According to MACE-MPA-0+D3(BJ) (machine-learned potential), tetragonal magnesium selenate (space group I-4) has a volume of 18.0 A^3/atom.
At the PET-OMat-S (machine-learned potential) level, cubic CaTiIrIn (space group F-43m) shows a volume of 18.6 A^3/atom.
According to r²SCAN+rVV10, triclinic C28H34N4 (space group P-1) has a volume of 8.4 A^3/atom.
At the HSE06+D3 level, trigonal MgGeS2 (space group P-3m1) shows a volume of 17.9 A^3/atom.
In the lab, unstrained BaHgSe2 (Pmc21) shows a volume of 30.76 Å³/atom (153 K, diffraction). According to r²SCAN+D3(BJ)+SOC, orthorhombic BaHgSe2 (space group Amm2) (under uniaxial strain of -1% in the [100] direction) has a volume of 30.9 A^3/atom.
At the r²SCAN level, tetragonal Zn3Ga9O16 (space group P-4m2) shows a volume of 10.5 A^3/atom.
At the r²SCAN level, trigonal Sr3HfGe2O9 (space group P-3m1) shows a volume of 11.9 A^3/atom.
According to r²SCAN+rVV10, monoclinic ordered K0.5Na0.5TlCl2 (space group P2/m) has a volume of 29.0 A^3/atom.
Experiment gives BaTe (Fm-3m) a volume of 42.62 Å³/atom (diffraction). At the DFT-LDA level, rock-salt BaTe (space group Fm-3m) shows a volume of 40.6 A^3/atom.
In the lab, SrSc2S4 (Pnma) shows a volume of 21.44 Å³/atom (diffraction). At the r²SCAN+D3(BJ)-ATM level, tetragonal SrSc2S4 (space group I422) shows a volume of 25.6 A^3/atom.
According to r²SCAN, monoclinic BaY2TiO6 (space group C2/m) has a volume of 13.6 A^3/atom.
At the r²SCAN level, Cu2InGa3 (space group P-4m2) shows a volume of 17.1 A^3/atom.
At the GGA-PBEsol level, orthorhombic ScHfIr2 (space group Cmmm) shows a volume of 16.7 A^3/atom.
At the r²SCAN level, Ti2V4CoGa3 (space group R-3m) shows a volume of 14.2 A^3/atom.
At the GGA-PBEsol level, tetragonal Co5NiCu (space group I4mm) shows a volume of 10.5 A^3/atom.
At the r²SCAN+rVV10 level, monoclinic TiGeNbTe4 (space group P21/c) shows a volume of 26.4 A^3/atom.
According to r²SCAN, La3Ga3Ge2 (space group Cmcm) has a volume of 24.9 A^3/atom.
At the r²SCAN level, cubic Cs2Sn2S3 (space group I213) shows a volume of 41.0 A^3/atom.
In the lab, unstrained FeB (Pnma) shows a volume of 8.23 Å³/atom (300 K, diffraction). At the GGA-PBEsol level, orthorhombic iron monoboride (space group Cmcm) (under uniaxial strain of +0.5% in the [010] direction) shows a volume of 7.8 A^3/atom.
According to EAM (force field), ZrPt7 (space group I4/mmm) has a volume of 16.1 A^3/atom.
At the r²SCAN level, orthorhombic Cu2HgSe2S (space group Cmc21) shows a volume of 21.8 A^3/atom.
According to r²SCAN, Li2MgH4 (space group Pbam) has a volume of 9.4 A^3/atom.
According to r²SCAN, tetragonal YTi2Fe9 (space group P4/mbm) has a volume of 14.0 A^3/atom.
At the r²SCAN level, ScWCu2C (space group C2/m) shows a volume of 13.1 A^3/atom.